For dysprosium (Dy), the electron affinity is 1.5 kJ/mol.

Ytterbium (Yb) has no positive electron affinity: its atomic anion is unbound.

Lutetium (Lu) has an electron affinity of 23 kJ/mol.

What is the electron affinity of hafnium (Hf)? It is 17 kJ/mol.